Simulation summary

According to r2SCAN meta-GGA, BIBO (BiB₃O₆) has a frequency of the most intense Raman mode of 165 cm⁻¹, a percentage of the total Raman spectral area in the strongest line of 17, an absolute Raman scattering efficiency of the strongest line of 80 ×10⁻⁹ per cm per sr, a Raman scattering efficiency integrated over the whole spectrum of 470 ×10⁻⁹ per cm per sr and an average electronic permittivity ε_el of 3.31. Measurements on it find an electronic permittivity of 3.3 (monoclinic, single crystal, along c, 300 K, polarized IR reflectivity). At the r²SCAN+rVV10 and r²SCAN level, wurtzite MgSe (space group P6₃mc, no. 186) shows a frequency of the most intense Raman mode of 268 cm⁻¹, a percentage of the total Raman spectral area in the strongest line of 48, an absolute Raman scattering efficiency of the strongest line of 22 ×10⁻⁹ per cm per sr, a Raman scattering efficiency integrated over the whole spectrum of 45 ×10⁻⁹ per cm per sr and an average electronic permittivity ε_el of 4.24. Measurements on MgSe (rock-salt, Fm-3m) find an electronic permittivity of 5.95. According to r²SCAN+rVV10 and r²SCAN, the magnesium indium gallium telluride MgInGaTe₄ (space group I4̄, no. 82) has a frequency of the most intense Raman mode of 98 cm⁻¹, a percentage of the total Raman spectral area in the strongest line of 54, an absolute Raman scattering efficiency of the strongest line of 11000 ×10⁻⁹ per cm per sr, a Raman scattering efficiency integrated over the whole spectrum of 20000 ×10⁻⁹ per cm per sr and an average electronic permittivity ε_el of 7.77. According to r2SCAN meta-GGA, the barium molybdenum oxide Ba₂MoO₅ (space group I4mm, no. 107) has a frequency of the most intense Raman mode of 332 cm⁻¹, a percentage of the total Raman spectral area in the strongest line of 28, an absolute Raman scattering efficiency of the strongest line of 230 ×10⁻⁹ per cm per sr, a Raman scattering efficiency integrated over the whole spectrum of 820 ×10⁻⁹ per cm per sr and an average electronic permittivity ε_el of 3.43. At the r²SCAN and PBEsol level, VSe (space group P63/mmc) shows a frequency of the most intense Raman mode of 173 cm⁻¹. At the r2SCAN meta-GGA level, the silver bismuth fluoride Ag₅BiF₈ (space group I4̄m2, no. 119) shows a frequency of the most intense Raman mode of 261 cm⁻¹, a percentage of the total Raman spectral area in the strongest line of 27, an absolute Raman scattering efficiency of the strongest line of 150 ×10⁻⁹ per cm per sr, a Raman scattering efficiency integrated over the whole spectrum of 560 ×10⁻⁹ per cm per sr and an average electronic permittivity ε_el of 3.75. At the r2SCAN meta-GGA level, Mg4CdS5 (space group I-4m2) shows a frequency of the most intense Raman mode of 56 cm⁻¹, a percentage of the total Raman spectral area in the strongest line of 41, an absolute Raman scattering efficiency of the strongest line of 51 ×10⁻⁹ per cm per sr, a Raman scattering efficiency integrated over the whole spectrum of 120 ×10⁻⁹ per cm per sr and an average electronic permittivity ε_el of 4.05. According to r2SCAN meta-GGA, the strontium tin oxide Sr₂SnO₄ (space group P4₂/ncm, no. 138) has a frequency of the most intense Raman mode of 573 cm⁻¹, a percentage of the total Raman spectral area in the strongest line of 59, an absolute Raman scattering efficiency of the strongest line of 120 ×10⁻⁹ per cm per sr, a Raman scattering efficiency integrated over the whole spectrum of 200 ×10⁻⁹ per cm per sr and an average electronic permittivity ε_el of 3.63.